Calculated properties

We ran full matrix elements in PBEsol, on HSE06's bands on aluminium monotelluride in P-3m1, no. 164 (carriers: electrons) and found that its electron mobility μ_e (full matrix elements) is 79 cm² V⁻¹ s⁻¹.
We ran r²SCAN on NbCo3B2 in P6/mmm and found that its niobium 4d density of states at the Fermi energy per eV per niobium atom is 0.60, its cobalt 3d density of states at the Fermi energy per eV per cobalt atom is 0.52 and its boron 2p density of states at the Fermi energy per eV per boron atom is 0.13.
When Al2TiZr in P4/mmm, no. 123 is calculated with HSE, the atomic volume is 17.7 Å^3/atom.
We ran r²SCAN on MgBe4Se4Te in Imm2, no. 44 (remark: without LO-TO splitting) and found that its highest Γ-point phonon frequency is 565 cm^-1.
We ran r²SCAN on CaZnSi3O8 in P-1 and found that its effective mass of holes in a direction inclined at 3° to [1−10] is 3.0 m_e and its effective mass of holes in a direction inclined at 12° to [110] is 9.8 m_e.
When ReSnS3Se in P3m1, no. 156 is calculated with vdW-DF2, the density of states within about 0.2 eV of the Fermi energy is 0.455 states/eV per atom.
When Ru4SmB4 in I4_1/acd, no. 142 is calculated with r²SCAN, the atomic volume is 11.7 Å^3/atom.
When thallous molybdate in C2, no. 5 is calculated with r²SCAN, the ΔE_f is -1.68 eV per atom.
We ran r²SCAN+rVV10 and r²SCAN on SiH in P-3m1 and found that its position of the strongest infrared absorption band is 509 cm^-1, its absolute infrared intensity of the most intense band is 270 km/mol, its sum of IR intensities is 410 km/mol and its highest polar LO phonon frequency is 2185 cm^-1.
We ran r²SCAN+rVV10 on C5H4ClN2O2Rh in P2_1/c, no. 14 and found that its ΔE_f is -0.33 eV per atom.
We ran HSE on AlInBa in I4/mmm, no. 139 (remark: without LO-TO splitting) and found that its highest Γ-point phonon frequency is 206 cm^-1.
We ran r²SCAN on KSb in P2_1/c, no. 14 and found that its ΔE_f is -0.58 eV per atom. Experimentally, it has a formation enthalpy of -82.42 kJ/mol, or -0.4271 eV/atom (298.15 K, National Bureau of Standards selected value).
We ran r²SCAN with HSE06 band edges on the O vacancy (VO) in Ge2ON2 in Cmc2_1, no. 36 (equilibrated with the crystal's decomposition phases) and found that its midgap formation energy is 0.69 eV.
We ran r²SCAN with spin–orbit coupling on β-PbO2 in P42/mnm (remark: The undoped crystal's own electrons and holes change the coefficient by 10 μV/K or more up to 10²⁰ per cm³ at 300 K, up to 10²¹ at 600 K and up to 10²¹ at 900 K, and the second set's often at heavier doping and lower temperature too. Those values, of which some even have their sign reversed, hang on the overlap, and on giving electrons and holes the same relaxation time. r2SCAN can close a real gap) and found that its intrinsic σ/τ along the a axis at 300 K is 8.5 ×10¹⁸ per Ω m s, its intrinsic σ/τ along the a axis at 600 K is 15 ×10¹⁸ per Ω m s, its intrinsic σ/τ along the a axis at 900 K is 20 ×10¹⁸ per Ω m s, its intrinsic electrical conductivity in the c direction divided by the relaxation time at 300 K is 11 ×10¹⁸ per Ω m s, its intrinsic electrical conductivity in the c direction divided by the relaxation time at 600 K is 18 ×10¹⁸ per Ω m s and its intrinsic electrical conductivity in the c direction divided by the relaxation time at 900 K is 24 ×10¹⁸ per Ω m s.
When rhombohedral silver bismuth diselenide in R-3m, no. 166 is calculated with r²SCAN, the in-plane (ab) electron effective mass is 0.14 m_e and the electron effective mass along c is 0.58 m_e.
We ran r²SCAN with spin–orbit coupling on electrons in Ba3Se2S in P-3m1 and found that its (PF/τ)_max (300 K) is 10 ×10¹⁰ W/(m K² s), its (PF/τ)_max (600 K) is 29 ×10¹⁰ W/(m K² s) and its (PF/τ)_max (900 K) is 52 ×10¹⁰ W/(m K² s).